Calculated properties

Task: estimate the r2SCAN+rVV10 result for glassy C:H (19 at.% H, 3.125 g/cc) (remark: a learned potential made the glass; the glass is under strong stress).
Answer: pressure P 36.6 GPa

Q: What does HSE06 hybrid DFT give for cubic Cd3MgO4 (space group P-43m, #215)?
A: The calculated band-gap energy is 1.85 eV.

Q: What does r2SCAN meta-GGA give for orthorhombic Ga7Co5Y (space group Imm2, #44)?
A: The (ρλ)_max (worst transport axis) is 29.1 ×10⁻¹⁶ Ω m² and the degree of spin polarization of the current is 49 %.

Task: estimate the MACE-MPA-0 (machine-learned potential) result for orthorhombic CuYC2 (space group Amm2, #38) (remark: without LO-TO splitting).
Answer: top zone-centre optical mode 1179 cm⁻¹

Q: What does r2SCAN with spin–orbit coupling give for holes in Nb3S5 (space group P1) (remark: The undoped crystal's own electrons and holes change the coefficient by 10 μV/K or more up to 10²⁰ per cm³ at 300 K, up to 10²⁰ at 600 K and up to 10²¹ at 900 K, and the second set's often at heavier doping and lower temperature too. Those values hang on the overlap, and on giving electrons and holes the same relaxation time. r2SCAN can close a real gap. HSE06 gives these bands no gap)?
A: The S at carrier concentration 1e+18 cm⁻³ and T = 900 K is 50 μV K⁻¹, the S at carrier concentration 1e+19 cm⁻³ and T = 900 K is 51 μV K⁻¹, the S at carrier concentration 1e+20 cm⁻³ and T = 900 K is 63 μV K⁻¹ and the S at carrier concentration 1e+21 cm⁻³ and T = 900 K is 85 μV K⁻¹.

Task: estimate the r2SCAN meta-GGA result for monoclinic LiLaC2N4 (space group P2_1/m, #11).
Answer: static dielectric constant ε0 11.1

Experimentally, RbCuZrSe3 (Cmcm) has a band gap of 0.95 eV (diffuse reflectance).
Q: What does MS2 give for RbCuZrSe3 (space group Cmcm)?
A: The calculated band-gap energy is 0.37 eV.

Q: What does r2SCAN meta-GGA give for tetragonal PdIr3Sr2Sb4 (space group P-4m2, #115)?
A: The unscreened Drude plasma frequency ħω_p is 3.90 eV, the lowest principal unscreened plasma frequency is 2.52 eV, the lowest-energy plasmon is 15.09 eV, the localised surface plasmon Q factor (−ε1/ε2) for 633 nm light is 0.53, the solar absorptivity of the opaque material is 43 % and the luminous transmittance of a 10 nm thick film is 46 %.